{"compound": "GaHfS4Cl", "space_group": "Pmmn", "method": "r2SCAN+rVV10", "ΔE_f [eV atom⁻¹]": -1.19}
{"compound": "Zr2Cu", "space_group": "I4/mcm", "method": "r²SCAN", "ΔE_f [eV atom⁻¹]": -0.11, "measured": "Zr2Cu (I4/mmm): formation enthalpy -33 kJ/mol (by calorimetry)"}